Simulation summary

[r2SCAN meta-GGA] CaRhSb in P2_13, no. 198: volume = 25.3 Å³/atom
[r2SCAN+rVV10] Br4Cs2Sr in I4/mmm, no. 139: volume = 44.2 Å³/atom
[r2SCAN meta-GGA] O6ReTa in P4, no. 75: volume = 13.8 Å³/atom
[r2SCAN+rVV10] Cl2Pd in P-1, no. 2: volume = 22.5 Å³/atom; vs measured: Cl2Pd (Pnnm): volume = 23.33 Å³/atom (diffraction)
[HSE06 hybrid DFT] gamma-FeLiO2: volume = 8.9 Å³/atom
[r2SCAN meta-GGA] GaHfMo8 in P-1, no. 2, ISPIN = 1: volume = 16.0 Å³/atom
[PET-OMAD-S (machine-learned potential)] PSb3Sc4 in Pm-3m, no. 221: volume = 23.0 Å³/atom
[GGA-PBEsol] cubic Laves phase LaAl2 in Fd-3m: volume = 21.8 Å³/atom